Simulation summary

formula, space group, theory, result, measured
ScZr2N3, I4/mmm, r2SCAN meta-GGA, density 6.31 g/cm³; cohesive energy 7.01 eV/atom; states at Fermi level 0.24 per eV per atom, -
ThCr2Si2-type Co₂LaSi₂, -, DFT (PBEsol), volume 15.6 Å³/atom, volume = 16.27 Å³/atom (diffraction)